Y8Mg2In in C2/m, #12 | r2SCAN meta-GGA | E_form: -0.14 eV per atom
LuAgSi in P-62m, #189 | r2SCAN meta-GGA | unscreened intraband plasma energy: 1.57 eV | unscreened plasma energy (minimum over polarisation directions): 1.24 eV | energy of the lowest-lying plasmon: 15.54 eV | αs (opaque sample): 50 % | VLT (10 nm film): 25 % | spectral width of the indefinite-permittivity range: 0.00 eV
YMoC2 in Pnma | r2SCAN+DMFT at 600 K with a fixed double counting | proportion of states on the magnetic ions at the poorer edge of the DMFT band gap, defined as 0 if the gap is absent or set by a broad band: 0.00 %
Hg3BeTe4 in I-42m | r2SCAN+rVV10 | per-axis rms displacement of Hg atoms from equilibrium at 0 K: 0.047 angstrom | per-axis rms displacement of Be atoms from equilibrium at 0 K: 0.074 angstrom | per-axis rms displacement of Te atoms from equilibrium at 0 K: 0.041 angstrom
Ba2LaRuO6 in C2/m | r2SCAN meta-GGA | V/N: 15.7 Å³/atom [measured: Ba2LaRuO6 (P-1): volume = 15.59 Å³/atom (diffraction)]
Pb8S5Se3 in Pm, #6, neutral Pb antisite on the S site (site 1 of 5), vs. pure elements, 32 atoms/cell | WC (remark: doubtful: it includes the strain energy of another functional's geometry) | formation energy E_f: 3.26 eV
Cu2CdSiSeS3 in Cm, P on Si's site | r2SCAN with HSE06 band edges | ZPL position for hole capture by a center of charge 0: 1.59 eV | reorganization energy for hole capture by the q = 0 defect: 0.45 eV | average vibrational quantum for hole capture by a center of charge 0: 26 meV | S (Huang–Rhys, lower bound) for h⁺ capture at q = 0: 17.1 | classical activation energy for non-radiative capture of a hole by the defect with charge 0: 0.74 eV | free-to-bound emission peak (radiative hole capture, initial q = 0): 1.15 eV
SnNbF7 in P21/m, F vacancy, site 2e at 0.38 0.25 0.42 | r2SCAN+rVV10 with HSE06 band edges (remark: By its imaginary polar vibration the perfect crystal would distort at 0 K, and these numbers are for the undistorted form) | full width at half maximum of the emission band at 300 K for hole capture at charge 0: 0.73 eV